Ag3Sn (Cmcm); r2SCAN; energy above the convex hull: 18 meV per atom; atomization energy per atom: 2.95 eV/atom; DOS(EF): 0.25 per eV per atom; Sommerfeld parameter γ from the bare DOS at EF: 2.32 mJ/(mol K²); mass per unit volume: 9.75 g/cm3; ΔHf (incl. SOC): 0.021 eV/atom; vs experimental value: Ag3Sn (Pmmn): density 9.83 g/cm³ (aged filings), formation enthalpy -18.8 kJ/mol (extrapolated from measurements at 327 to 427 K, at 298 K, by electromotive force measurements)